Crystal, Symmetry, System, Theory, Remark, Result, lab value
orthorhombic dibismuth triselenide, -, -, r²SCAN+rVV10 and r²SCAN, -, Fröhlich coupling constant α for holes 1.20; polaron binding energy for holes 21 meV; hole polaron effective mass 0.81 m₀; effective longitudinal optical phonon frequency 18 meV, -
amorphous GaSbTe (atomic ratio Ga:Sb:Te = 19:34:47), -, -, r²SCAN with HSE06's shift, "a learned potential made the glass; this method failed a lab check: Tauc gap, between like materials", computed optical gap E_opt from Tauc extrapolation 0.543 eV, -
chalcopyrite cadmium tin diphosphide, I-42d, -, r²SCAN, -, modulus of rigidity 31.5 GPa; tensile modulus 81.4 GPa, -
platinum ditelluride, P-3m1, -, WC, -, DOS within ~0.2 eV of E_F 0.428 states/eV per atom; mean Fermi speed 5.777 10⁵ m/s, -
BaMo₂O₈Zn, P-3m1, -, r²SCAN shifted to the HSE06 gap, -, n(0) 1.89; ε_∞ 3.56; refractive index n (λ = 589 nm) 1.92; Δn(λ → ∞) 0.014; birefringence (λ = 589 nm) 0.017; V-number 33, -
K2LiAlP2, Ibam, Ba on K's site, HSE06, further charges may be stable, ε(+/0) − E_v 2.33 eV; E_c − ε(+/0) 0.31 eV, -
BeS, P63mc, -, r²SCAN, -, static k value 7.1, -
V2CoRh5, Pbam, -, r²SCAN, -, average QTAIM charge of V 1.27 e; average QTAIM charge of Co 0.07 e; average QTAIM charge of Rh -0.52 e, -
Ba₂CuIrO₆, I4/m, -, MACE-MPA-0 (machine-learned potential), -, arithmetic mean of the Voigt and Reuss shear moduli 28.15 GPa; Young's modulus (Voigt–Reuss–Hill average) 75.48 GPa; elastic stiffness constant C11 187.4 GPa; elastic stiffness constant C12 66.61 GPa; elastic stiffness constant C13 70.23 GPa; elastic stiffness constant C33 63.97 GPa, -
OsIrSiP7, P21, -, DD-r²SCANH with spin-orbit coupling, -, computed E_g 1.75 eV, -
CSiTa₄, P2/m, -, MS-PBEl, -, computed E_g 0.00 eV, -
Nd3BeCrS7, P63, -, r²SCAN, -, bulk elastic modulus 62 GPa, -
GaInSSe, P-3m1, -, G0W0 with spin-orbit coupling, -, computed E_g 1.98 eV, -
As₂IrLa, R-3m, -, r²SCAN, -, computed smallest valence-to-conduction band separation at the same k-point 0.11 eV; computed band gap including spin-orbit coupling 0.00 eV, -
barium fluosilicate, R-3m, "(11-20) surface plane, terminated by 2 F over BaSiF₂, from the bulk band edges", r²SCAN, -, conduction band minimum below the vacuum level 0.51 eV, -
Cr₂O₉Sr₃Zr, C2, -, r²SCAN+U, -, principal component of the electric field gradient at the chromium site -6.77 ×10²¹ V/m²; η of the EFG at Cr 0.22; unsigned quadrupole coupling constant (QCC) of Cr 24.5 MHz; highest nuclear quadrupole resonance frequency of chromium 12.4 MHz; principal component of the electric field gradient at the zirconium site -1.83 ×10²¹ V/m²; η of the EFG at Zr 0.98, -
CaIr₂La₄, Ima2, -, r²SCAN, -, principal component of the electric field gradient at the calcium site 2.78 ×10²¹ V/m²; η of the EFG at Ca 0.40; unsigned quadrupole coupling constant (QCC) of Ca 2.74 MHz; highest nuclear quadrupole resonance frequency of calcium 0.579 MHz, -
Ag₂Cl₈PbPu, P-1, -, HSE06, -, computed smallest valence-to-conduction band separation at the same k-point 0.90 eV, -
Cr₂InO₆V, R3, -, r²SCAN+U, -, percentage lattice strain Δa/a at 1% volume dilatation 0.28; percentage lattice strain Δc/c at 1% volume dilatation 0.44, -
La2Ir4InSn3, P-4m2, -, r²SCAN, -, unscreened Drude plasma energy 3.67 eV; minimum unscreened plasma energy over polarizations 2.83 eV; lowest plasmon energy 13.78 eV; solar absorptance at zero transmittance 45 %; luminous transmittance T_lum for a 10 nm thin film 27 %; hyperbolic bandwidth 0.00 eV, -
Sr3In2Ga3, Cmcm, -, r²SCAN, -, worst-axis ρ_0λ 72.0 ×10⁻¹⁶ Ω m², -
C₄V₃W, Amm2, -, PET-OMAD-S (machine-learned potential), -, volume per atom 11.5 Å³ per atom, -
Ba2InGa3, Fmmm, -, r²SCAN, -, Ba 5d partial density of states at the Fermi level per eV per Ba atom 0.53; In 5s partial density of states at the Fermi level per eV per In atom 0.006; In 5p partial density of states at the Fermi level per eV per In atom 0.58; Ga 4s partial density of states at the Fermi level per eV per Ga atom 0.006; Ga 4p partial density of states at the Fermi level per eV per Ga atom 0.47, -
antimony(V) chloride, P6₃/mmc, -, PET-OMAD-S+D3(BJ) (machine-learned potential), -, volume per atom 28.7 Å³ per atom, volume 31.50 Å³/atom (diffraction)
IrLaRuSi₂, I-4m2, -, HSE06, -, computed E_g 0.00 eV, -
Rb2HgO2, I4/mmm, at 300 K, r²SCAN, -, κ_L ∥ a (within one 100 nm grain) 1.3 W/(m·K); lattice thermal conductivity along the b axis within a single 100 nm grain 1.3 W/(m·K); c-axis lattice thermal conductivity of a single 100 nm grain 2.6 W/(m·K), -
barium zirconium trisulfide, C2/m, -, r²SCAN+rVV10, -, stiffness matrix element C11 75.1 GPa; stiffness matrix element C12 25.4 GPa; stiffness matrix element C13 19.0 GPa; stiffness matrix element C22 83.7 GPa; stiffness matrix element C23 19.6 GPa; stiffness matrix element C33 144 GPa, -
H₈N₄NaY, Cc, -, HSE06, -, computed smallest valence-to-conduction band separation at the same k-point 4.49 eV; computed band gap including spin-orbit coupling 4.41 eV, -
Mg2Zr2Mn, I4/mmm, -3% uniaxial strain along [110], r²SCAN, -, volume per atom 20.3 Å³ per atom, -
Ag₂CdGeSe₂Te₂, C2, N at the Se position, r²SCAN+rVV10 with HSE06 band edges, -, ε(0/-) − E_v 0.10 eV; E_c − ε(0/-) 0.70 eV, -
BaF₅Pd, Immm, "(001) biaxial strain, ε = -0.5%", PBEsol+DMFT, -, largest paramagnetic-state d-shell local moment at long times 0.874 Bohr magnetons; instantaneous d-shell moment (maximum over sites) 1.157 Bohr magnetons, -
Au₂InSb, Pm, -, r²SCAN, -, bulk elastic modulus 79 GPa, -